When Pt₄ScLa₂Ge₃ in P-4m2, tetragonal is calculated with r2SCAN meta-GGA, the average volume per atom is 20.1 Å3/atom.
We ran MACE-MPA-0 (machine-learned potential) on orthorhombic Cu₂BaSe₂ (+1.2% biaxial strain in the (001) plane) and found that its average volume per atom is 22.8 Å3/atom. When unstrained Cu2BaSe2 (Pnma) is measured, the volume is 21.75 Å³/atom (diffraction).